DFT results

With PBEsol, we obtain for face-centered cubic Ni an elastic modulus C<sub>12</sub> of 183.3 GPa, an elastic modulus C<sub>44</sub> of 148.9 GPa, a maximum spin magnetic moment on a single atom of 0.628 μ_B, a ν (Hill average) of 0.296, a polycrystalline longitudinal sound velocity of 6.283 km s⁻¹ and a polycrystalline transverse sound velocity of 3.383 km s⁻¹. Measurements on it find a C12 of 150 GPa (10 MHz pulse-echo), a C44 of 131.7 GPa (0 K), an ordered moment of 0.6 μB (for Ni, reduced to saturation at 0 K), a Poisson's ratio of 0.31 (293 K), a longitudinal speed of sound of 6.04 km/s (polycrystal, 295 K) and a transverse speed of sound of 2.96 km/s (polycrystal, 293 K).